We ran HSE on NaCl-type scandium monoselenide and found that its mean atomic volume is 20.1 Å³/atom. Experiment gives it a volume of 20.09 Å³/atom (diffraction).
We ran r²SCAN on Cd3STe3Zn (Pmm2, no. 25) (-2% [001] uniaxial strain) and found that its strain energy per atom is 1.009 meV/atom and its axial stress under uniaxial loading (tensile positive) is -0.510 GPa.
We ran r2SCAN+rVV10 on Br5HNp (C2/c, no. 15) and found that its computed minimum direct band gap is 1.27 eV and its computed band gap with SOC is 1.23 eV.
When LaO6SbTi (P312, no. 149) is calculated with HSE06+BSE (remark: doubtful), the binding energy of the first direct exciton is 0.979 eV, the spectral position of the lowest-energy bright exciton is 3.870 eV and the refractive index at λ = 589 nm from the Bethe–Salpeter equation is 2.106.
We ran HSE06 + spin-orbit coupling on IrSbSe4 (C2/m, no. 12) and found that its intrinsic carrier conc. (T = 600 K) is 1.3e+16 cm^-3 and its intrinsic carrier conc. (T = 900 K) is 6.5e+17 cm^-3.
We ran r²SCAN on Cu2Ga2STe3 (C2, no. 5) ((001) in-plane biaxial strain of -1%) (remark: without LO-TO splitting) and found that its highest Γ-point phonon frequency is 309 cm^-1.
We ran r2SCAN + spin-orbit coupling on n-type carriers in CuHfS4Y (Imma, no. 74) (remark: The undoped crystal's own electrons and holes change the coefficient by 10 μV/K or more up to 10¹⁹ per cm³ at 600 K and up to 10¹⁹ at 900 K, and the second set's often at heavier doping and lower temperature too. Those values hang on the gap, and on giving electrons and holes the same relaxation time. r2SCAN usually makes a gap too narrow. HSE06 gives these bands a gap of 0.99 eV) and found that its thermopower S with 1e+18 carriers/cm³ at 900 K is -98 μV K⁻¹, its thermopower S with 1e+19 carriers/cm³ at 900 K is -161 μV K⁻¹ and its thermopower S with 1e+20 carriers/cm³ at 900 K is -139 μV K⁻¹.
When Ge4Si3 (C2/m, no. 12) (at p = 1 GPa) is calculated with r²SCAN, the a is 12.99 Å, the b-axis length is 3.920 Å, the unit-cell parameter c is 11.74 Å, the mass density is 4.183 g cm⁻³, the mean distance to the closest neighbouring atom is 2.382 Å and the shortest Si nearest-neighbour distance is 2.341 Å.
We ran r2SCAN+rVV10 on CeClHI (P-3m1, no. 164) and found that its conduction-band effective mass parallel to the ab plane is 48 mₑ.
We ran r2SCAN + spin-orbit coupling on Cd2CuGaTe4 (I-42m, no. 121) (remark: The undoped crystal's own electrons and holes change the coefficient by 10 μV/K or more up to 10¹⁹ per cm³ at 900 K, and the second set's often at heavier doping and lower temperature too. Those values hang on the gap, and on giving electrons and holes the same relaxation time. r2SCAN usually makes a gap too narrow. HSE06 gives these bands a gap of 1.09 eV) and found that its thermoelectric power of the undoped crystal parallel to the a axis at 600 K is -384 μV K⁻¹, its thermoelectric power of the undoped crystal parallel to the a axis at 900 K is -265 μV K⁻¹, its Seebeck coefficient along c at zero doping and T = 600 K is -337 μV K⁻¹ and its Seebeck coefficient along c at zero doping and T = 900 K is -190 μV K⁻¹.
We ran r2SCAN+rVV10 on K4LiPa3Te8 (R-3m, no. 166) and found that its heat of formation is -1.20 eV/atom.
We ran r²SCAN on O17Sc4Si5Sr (P21/m, no. 11) and found that its Si rms displacement from equilibrium along a, ⟨u_a²⟩^(1/2), at 298 K is 0.062 Å, its root-mean-square displacement of silicon atoms along b at 298 K is 0.065 Å, its square root of the c-axis mean-square displacement (MSD) of Si at 298 K is 0.062 Å, its O rms displacement from equilibrium along a, ⟨u_a²⟩^(1/2), at 298 K is 0.085 Å, its root-mean-square displacement of oxygen atoms along b at 298 K is 0.087 Å and its square root of the c-axis mean-square displacement (MSD) of O at 298 K is 0.087 Å.
When BaH2 (Pnma) is calculated with r²SCAN, the G is 18.1 GPa, the E is 45.5 GPa, the Poisson's ratio (μ) is 0.26, the mass density is 4.17 g cm⁻³, the inverse volume compressibility is 30.7 GPa and the elastic anisotropy (universal index) is 0.07. In the lab, it shows a density of 4.15 g/cm³ (distorted PbCl2 type).
When Ir8La16MgNi7O48 (P-1, no. 2) is calculated with r2SCAN+U (remark: the magnetic order is undecided), the magnetization M is 0.05 μ_B/atom.
When Co2MgNb (P4/mmm, no. 123) (at the lattice parameters of MgNbPt2) is calculated with r2SCAN-L (remark: doubtful), the average Fermi velocity is 2.944 10⁵ m/s.
We ran PBEsol+DMFT on a Co5Se8(001) slab (F-43m, no. 216) (t_film = 4.8 Å) and found that its largest lasting magnetic moment of any d shell in the paramagnetic regime is 0.380 Bohr magnetons, its largest instantaneous d-shell magnetic moment is 1.509 Bohr magnetons and its mass enhancement m*/m is 1.451.